{"formula": "Y11Rh4Ga9", "sg": "Cmmm", "xc": "r²SCAN", "E_above_hull [meV/atom]": 69, "cohesion energy [eV per atom]": 4.63, "DOS at E_F [per eV per atom]": 0.48, "γ_bare [mJ/(mol K²)]": 26.9, "ρ_calc [g/cm³]": 6.42}
{"formula": "Zn3Ga", "sg": "I4/mmm", "xc": "r²SCAN", "E_above_hull [meV/atom]": 65, "cohesion energy [eV per atom]": 1.75, "DOS at E_F [per eV per atom]": 0.28, "γ_bare [mJ/(mol K²)]": 2.64, "ρ_calc [g/cm³]": 7.32}
{"formula": "LaY₅In₆", "sg": "Immm", "xc": "r²SCAN", "E_above_hull [meV/atom]": 23, "cohesion energy [eV per atom]": 3.85, "DOS at E_F [per eV per atom]": 0.47, "γ_bare [mJ/(mol K²)]": 13.2, "ρ_calc [g/cm³]": 6.47}
{"formula": "V₄Cr₃Rh", "sg": "P4/mmm", "xc": "r²SCAN", "E_above_hull [meV/atom]": 35, "cohesion energy [eV per atom]": 4.48, "DOS at E_F [per eV per atom]": 0.43, "γ_bare [mJ/(mol K²)]": 8.08, "ρ_calc [g/cm³]": 7.44}
{"formula": "Ba₅RhIn", "sg": "C2/c", "xc": "r²SCAN", "E_above_hull [meV/atom]": 51, "cohesion energy [eV per atom]": 2.84, "DOS at E_F [per eV per atom]": 0.73, "γ_bare [mJ/(mol K²)]": 12.11, "ρ_calc [g/cm³]": 4.45}
{"formula": "antiperovskite Co₃CuN", "xc": "r²SCAN", "vib. entropy (50 K) [J/(mol K)]": 6.5, "vib. entropy (100 K) [J/(mol K)]": 33.0, "vib. entropy (200 K) [J/(mol K)]": 85.5, "vib. entropy (298 K) [J/(mol K)]": 124.0, "vib. entropy (600 K) [J/(mol K)]": 202.5, "vib. entropy (1000 K) [J/(mol K)]": 264.0}
{"formula": "YRhOsS5", "sg": "C2/m", "xc": "PET-MAD, harmonic, on a structure that the potential relaxed and DFT didn't", "upper edge divided by lower edge of the lowest-frequency gap in the phonon spectrum computed with a machine-learning force field (1 without a gap)": 1, "vibrational zero-point energy calculated with a machine learning force field [meV/atom]": 44.3, "vibrational contribution to the entropy at T = 298 K (ML potential) [J/(mol K)]": 204.8}
{"formula": "CaMg2(PO4)2", "sg": "P-3", "xc": "r²SCAN", "molar heat capacity at constant volume at 50 K [J/(mol K)]": 34, "molar heat capacity at constant volume at 100 K [J/(mol K)]": 88, "molar heat capacity at constant volume at 200 K [J/(mol K)]": 165, "molar heat capacity at constant volume at 298 K [J/(mol K)]": 213, "molar heat capacity at constant volume at 600 K [J/(mol K)]": 281, "molar heat capacity at constant volume at 1000 K [J/(mol K)]": 307}
{"formula": "ordered Ca₃In₀.₅Ga₀.₅", "sg": "I4/mmm", "xc": "r²SCAN", "E_above_hull [meV/atom]": 84, "cohesion energy [eV per atom]": 2.49, "DOS at E_F [per eV per atom]": 0.80, "γ_bare [mJ/(mol K²)]": 7.56, "ρ_calc [g/cm³]": 2.55}
{"formula": "AgAu₃", "sg": "Cmmm", "xc": "r²SCAN", "E_above_hull [meV/atom]": 13, "cohesion energy [eV per atom]": 3.33, "DOS at E_F [per eV per atom]": 0.27, "γ_bare [mJ/(mol K²)]": 2.52, "ρ_calc [g/cm³]": 16.63, "formation energy per atom including spin-orbit coupling [eV per atom]": -0.045}
{"formula": "ScGa₃", "sg": "R-3m", "xc": "r²SCAN", "E_above_hull [meV/atom]": 26, "cohesion energy [eV per atom]": 3.62, "DOS at E_F [per eV per atom]": 0.26, "γ_bare [mJ/(mol K²)]": 2.48, "ρ_calc [g/cm³]": 6.21, "lab value": "ScGa3 (Pm-3m): Sommerfeld coefficient 7.04 mJ/(mol K²) (below 8 K, from the heat capacity, on a single crystal)"}
{"formula": "Cr₃W₃B₈", "sg": "P-1", "xc": "PBEsol+DMFT", "electronic specific-heat coefficient γ [mJ/(mol K²)]": 24.99}